With r2SCAN+U, we obtain for karrooite (magnesium dititanate) a V/N of 11.4 Å^3/atom. As measured, it has a volume of 11.37 Å³/atom (diffraction).
With r2SCAN+rVV10, we obtain for O4SeTe [P42/m, tetragonal] a V/N of 15.1 Å^3/atom. In the lab, O4SeTe (P1) shows a volume of 15.14 Å³/atom (diffraction).
Calculations on GdP3Zn3 [P63/mmc, hexagonal] with r²SCAN yield a V/N of 19.5 Å^3/atom.
With r²SCAN, we obtain for GaMg2 [Pnma, orthorhombic] a V/N of 19.8 Å^3/atom. In the lab, GaMg2 (P-62c) shows a volume of 20.15 Å³/atom (diffraction).
Calculations on Fe3GaO4F4 [P21/m] with r2SCAN+U yield a V/N of 10.8 Å^3/atom.
Calculations on AsGa4P3 [P-43m, cubic] with vdW-DF3-opt2 yield a V/N of 21.1 Å^3/atom.
Calculations on BiCsGeI6 [P-31c, trigonal] with MACE-MPA-0 (machine-learned potential) yield a V/N of 53.3 Å^3/atom.
Calculations on I2NbS2 [C2/m, monoclinic] with r2SCAN+rVV10 yield a V/N of 29.0 Å^3/atom.
With r2SCAN+rVV10, we obtain for Cl6MgPt [C2/m, monoclinic] a V/N of 22.9 Å^3/atom.
With r²SCAN, we obtain for BiLuO6Sr2 [C2/m, monoclinic] (-1.6% biaxial strain in the (010) plane) a V/N of 14.4 Å^3/atom.
With r²SCAN, we obtain for Al5CaZn2 [Immm, orthorhombic] a V/N of 18.3 Å^3/atom.
Calculations on C2Nb4Rh [Cmcm, orthorhombic] with r²SCAN yield a V/N of 14.0 Å^3/atom.